composition & method & volume of the conventional unit cell [Å³] \\
\hline
In2O3 (I213, 80 atoms per cell, diffraction) & experiment & 1036 \\
NdRh4B4 (CeCo4B4 type, P42/nmc, 18 atoms per cell) & experiment & 212.4 \\
Y6MgAl7Fe2Ge4 (P4/mbm, 40 atoms per cell, 296 K, diffraction) & experiment & 776.8 \\
Ag2F (P-3m1, 3 atoms per cell, diffraction) & experiment & 44.74 \\